{"compound": "LuNbO4", "space_group": "P2/c", "method": "DFT-r2SCAN", "average volume per atom [A^3/atom]": 11.8}
{"compound": "orthorhombic SrAg3Al2", "space_group": "Cmcm, #63", "method": "DFT-r2SCAN", "average volume per atom [A^3/atom]": 21.4}
{"compound": "orthorhombic Al3B8", "space_group": "Pmmm, #47", "method": "DFT-r2SCAN", "average volume per atom [A^3/atom]": 9.0}
{"compound": "orthorhombic CsK3H3Br", "space_group": "Pmmm, #47", "method": "PET-MAD-S 1.6 (machine-learned potential)", "average volume per atom [A^3/atom]": 29.3}
{"compound": "monoclinic LiPtI4", "space_group": "P21/c, #14", "method": "r2SCAN+rVV10", "average volume per atom [A^3/atom]": 31.2}
{"compound": "orthorhombic BaNiCrS3", "space_group": "Cmcm, #63", "method": "DFT-r2SCAN", "average volume per atom [A^3/atom]": 19.9}
{"compound": "orthorhombic YMgNi", "space_group": "Cmcm, #63", "method": "DFT-r2SCAN", "average volume per atom [A^3/atom]": 21.2}
{"compound": "monoclinic Cu2Al2Te3Se", "space_group": "C2, #5", "method": "r2SCAN+rVV10", "average volume per atom [A^3/atom]": 25.5}
{"compound": "monoclinic Pb2HgO2(SO4)", "space_group": "C2, #5", "method": "DFT-r2SCAN", "average volume per atom [A^3/atom]": 16.8}
{"compound": "B1 GaN", "system": "+2% uniaxial strain along [001]", "method": "GFN1-xTB (tight binding)", "average volume per atom [A^3/atom]": 11.1, "experimental value": "unstrained GaN (P63mc): volume 11.52 Å³/atom (diffraction)"}
{"compound": "monoclinic CuSn2As3", "space_group": "Cc, #9", "method": "DFT-PBEsol", "average volume per atom [A^3/atom]": 25.3}
{"compound": "monoclinic SrPmAgTe3", "space_group": "P21/m, #11", "method": "r2SCAN+rVV10", "average volume per atom [A^3/atom]": 32.4}
{"compound": "hexagonal ZnNb4Se8", "space_group": "P63/mmc, #194", "method": "DFT-r2SCAN", "average volume per atom [A^3/atom]": 21.2}
{"compound": "triclinic ZrFe3Co3Ga6", "space_group": "P-1, #2", "method": "DFT-r2SCAN", "average volume per atom [A^3/atom]": 13.6}
{"compound": "tetragonal HfMo2VC4", "space_group": "P4/mmm, #123", "method": "PET-MAD-S 1.6 (machine-learned potential)", "average volume per atom [A^3/atom]": 10.5}
{"compound": "orthorhombic BaMo6O10", "space_group": "Pnma, #62", "method": "r2SCAN+U", "average volume per atom [A^3/atom]": 12.7, "experimental value": "volume 11.85 Å³/atom (diffraction)"}
{"compound": "Ag3Tl2BiO6", "space_group": "C2/m", "method": "PET-OMAD-S (machine-learned potential)", "average volume per atom [A^3/atom]": 16.7}
{"compound": "orthorhombic ErRh3Si2", "space_group": "Imma, #74", "method": "DFT-r2SCAN", "average volume per atom [A^3/atom]": 15.6}
{"compound": "orthorhombic SrLi4P2", "space_group": "Cmmm, #65", "method": "r2SCAN+D3(BJ)", "average volume per atom [A^3/atom]": 18.5}
{"compound": "B2 HfCo", "space_group": "Pm-3m, #221", "method": "DFT-r2SCAN", "average volume per atom [A^3/atom]": 15.9, "experimental value": "volume 15.84 Å³/atom (diffraction)"}
{"compound": "Y2PtZn", "space_group": "P21/m", "method": "DFT-r2SCAN", "average volume per atom [A^3/atom]": 22.6}
{"compound": "orthorhombic Ca2AgZn3", "space_group": "Fmmm, #69", "method": "DFT-r2SCAN", "average volume per atom [A^3/atom]": 22.1}
{"compound": "V3As2Se3", "space_group": "P1", "method": "r2SCAN+rVV10", "average volume per atom [A^3/atom]": 20.0}
{"compound": "monoclinic La2P3N7", "space_group": "C2/c, #15", "method": "DFT-r2SCAN", "average volume per atom [A^3/atom]": 12.4}
{"compound": "wurtzite ZnS", "system": "-1.6% uniaxial strain along [11-20]", "method": "DFT-PBEsol", "average volume per atom [A^3/atom]": 19.1, "experimental value": "unstrained ZnS (P63mc): volume 19.81 Å³/atom (diffraction)"}
{"compound": "monoclinic C7H14CuN4S2", "space_group": "P21, #4", "method": "r2SCAN+rVV10", "average volume per atom [A^3/atom]": 9.8}
{"compound": "orthorhombic Sc2AlSi2", "space_group": "Immm, #71", "method": "MACE-MPA-0 (machine-learned potential)", "average volume per atom [A^3/atom]": 17.5}
{"compound": "monoclinic Pb2Zn2SeSTe2", "space_group": "Pm, #6", "method": "BLYP", "average volume per atom [A^3/atom]": 32.3}
{"compound": "monoclinic CuCd2AlSe4", "space_group": "Cm, #8", "method": "DFT-r2SCAN", "average volume per atom [A^3/atom]": 25.1}
{"compound": "Sc8SnS4", "space_group": "I4/m", "method": "DFT-r2SCAN", "average volume per atom [A^3/atom]": 20.6}
{"compound": "hexagonal Sc3AlN2", "space_group": "P63/mmc, #194", "method": "DFT-PBEsol", "average volume per atom [A^3/atom]": 14.2}
{"compound": "orthorhombic PbCuPt2O6", "space_group": "Cmmm, #65", "method": "DFT-PBEsol", "average volume per atom [A^3/atom]": 12.1}